{"formula": "triclinic Cs2GeP4O13", "sg": "#2", "xc": "r2SCAN shifted to the HSE06 gap", "refractive index at 589 nm (at 46° from b)": 1.59, "refractive index at 589 nm (at 37° from a)": 1.59, "refractive index at 589 nm (at 23° from c)": 1.61}
{"formula": "cubic KSi", "sg": "#218", "xc": "r2SCAN", "elastic constant (C11) [GPa]": 33.6, "elastic constant (C12) [GPa]": 9.9, "elastic constant (C44) [GPa]": 8.4}
{"formula": "wurtz-stannite Li2CdSnS4", "xc": "r2SCAN+rVV10", "lattice thermal conductivity in its best direction at 300 K by the Boltzmann equation in r2SCAN [W/(m K)]": 7.47}
{"formula": "rhombohedral Sc2SeS", "sg": "#160", "case": "(11-20) face, slab thickness = 10.9 Å", "xc": "HSE06", "calculated band gap [eV]": 0.00}
{"formula": "trigonal TaTi2Si2C5", "sg": "#156", "xc": "MACE-MPA-0 (machine-learned potential)", "formation energy [eV per atom]": -0.07}
{"formula": "wurtzite-derived Zn3WN4", "case": "manganese incorporated on the zinc sublattice (Mn_Zn), site 4b, x/a = 0.25, y/b = 0.33, z/c = 0.5", "xc": "r2SCAN with HSE06 band edges", "transition level below conduction band (+3/+2) [eV]": 3.56, "transition level above valence band (+2/+1) [eV]": 0.61, "transition level below conduction band (+2/+1) [eV]": 3.23, "transition level above valence band (+1/0) [eV]": 0.97, "transition level below conduction band (+1/0) [eV]": 2.87}
{"formula": "monoclinic C2H6CsF2Ga", "sg": "#15", "xc": "r2SCAN+rVV10", "mean Bader basin volume (Cs) [Å³]": 35.7, "mean Bader basin volume (Ga) [Å³]": 11.7, "mean Bader basin volume (C) [Å³]": 14.1, "mean Bader basin volume (H) [Å³]": 7.2, "mean Bader basin volume (F) [Å³]": 16.7}
{"formula": "hexagonal Nb6FeSb2", "sg": "#189", "case": "in the unit cell of Nb6FeBi2", "xc": "PBEsol", "density of states within about 0.2 eV of the Fermi level [states/eV per atom]": 0.737}
{"formula": "orthorhombic Y12Cu5Al", "sg": "#71", "xc": "r2SCAN", "unscreened plasma energy of free electrons [eV]": 1.70, "least unscreened plasma energy over polarisations [eV]": 1.54, "lowest plasmon [eV]": 12.37, "plasmonic quality −ε1/ε2 at 633 nm": 0.42, "sunlight absorbed by an opaque piece [%]": 41, "daylight through a 10 nm film [%]": 32}
{"formula": "chalcopyrite LiGaSe2", "xc": "PBEsol", "mean electronic relative permittivity": 5.999, "long-wavelength refractive index (mean over directions)": 2.449, "birefringence (extraordinary less ordinary index)": 0.097}
{"formula": "rhombohedral Sc4Ni2Rh", "sg": "#166", "xc": "r2SCAN", "elastic constant (C11) [GPa]": 158, "elastic constant (C12) [GPa]": 68.0, "elastic constant (C13) [GPa]": 72.8, "elastic constant (C33) [GPa]": 132, "elastic constant (C44) [GPa]": 60.8, "elastic constant (C14) [GPa]": 21.0}
{"formula": "LiMg6Zn3Be3ScS14", "sg": "Pm", "case": "ion: Mn2+, site: Zn", "xc": "a hybrid's calculation of manganese's light (HSE06 ΔSCF on r2SCAN+U's structure, scaled to measurement)", "energy of Mn²⁺'s emission [eV]": 2.03}
{"formula": "CaFe2Cl8", "sg": "C2/c", "xc": "r2SCAN+U+rVV10 shifted to the HSE06 gap", "refractive index at long wavelengths": 1.80, "electronic permittivity": 3.22, "refractive index at 589 nm": 1.86, "birefringence at long wavelengths": 0.058, "birefringence at 589 nm": 0.077, "Abbe number": 15}
{"formula": "monoclinic ZnC4O4·2H2O", "sg": "#15", "case": "interchange of one C atom and one O atom, charge: 0", "xc": "r2SCAN", "remark": "ends as another defect, in which an exchanged atom lies far from the site that it was given", "energy to exchange two nearby atoms [eV]": 0.01}
{"formula": "cubic Pt4InGa3Ge4", "sg": "#215", "xc": "PBEsol", "lowest optical phonon at the zone centre (negative if imaginary) [cm⁻¹]": 68.94}
{"formula": "monoclinic CsK3Ag2P2", "sg": "#6", "xc": "r2SCAN+rVV10", "energy above hull [meV/atom]": 19, "cohesive energy [eV/atom]": 2.54, "density [g/cm³]": 3.75}
{"formula": "triclinic K4HfS4", "sg": "#2", "xc": "r2SCAN+rVV10", "energy above hull [meV/atom]": 0.0, "cohesive energy [eV/atom]": 4.13, "density [g/cm³]": 2.72, "formation energy with spin-orbit coupling [eV/atom]": -1.612}
{"formula": "tetragonal Zr5BN4", "sg": "#87", "case": "(001) face", "xc": "r2SCAN", "work function [eV]": 2.63}
{"formula": "hexagonal RuB", "sg": "#194", "xc": "LDA", "density of states within about 0.2 eV of the Fermi level [states/eV per atom]": 0.260, "mean Fermi velocity [10⁵ m/s]": 6.601}
{"formula": "tetragonal Sc2GeSe", "sg": "#141", "case": "temperature: 300, mass of: Se, mass: 32.0", "xc": "Boltzmann equation in r2SCAN, with Se's mass set to 32", "mean width of the phonons, as a share of their frequency, at 300 K by the Boltzmann equation in r2SCAN, with one element's mass changed [%]": 0.51, "share of the lattice thermal conductivity that is tunnelling between modes at 300 K by the Boltzmann equation in r2SCAN, with one element's mass changed [%]": 1.70, "share of the heat-carrying phonons' scattering that is by four-phonon collisions at 300 K by the Boltzmann equation in r2SCAN, with one element's mass changed [%]": 9.5, "free path beyond which half of the heat is carried at 300 K by the Boltzmann equation in r2SCAN, with one element's mass changed [nm]": 40.3}
{"formula": "cubanite (CuFe2S3)", "sg": "Pnma", "xc": "r2SCAN0", "formation energy [eV per atom]": -0.79}
{"formula": "cubic ZrPdZn2", "sg": "#216", "xc": "r2SCAN", "interband ε2 (0.5 eV)": 6.2, "interband ε2 (0.75 eV)": 37, "interband ε2 (1 eV)": 41, "interband ε2 (1.25 eV)": 33, "interband ε2 (1.5 eV)": 28, "interband ε2 (2 eV)": 14}
{"formula": "orthorhombic Hf4SiN2", "sg": "#63", "xc": "r2SCAN", "volume [Å³ per atom]": 14.7}
{"formula": "C18H14O", "sg": "P-1", "xc": "r2SCAN+rVV10 shifted to the HSE06 gap", "calculated onset above band gap [eV]": 0.05, "onset of direct absorption at 10 per μm [eV]": 2.67, "direct absorption at 589 nm [per μm]": 0.00, "efficiency of an ideal solar cell 0.5 μm thick by direct absorption [%]": 9.2}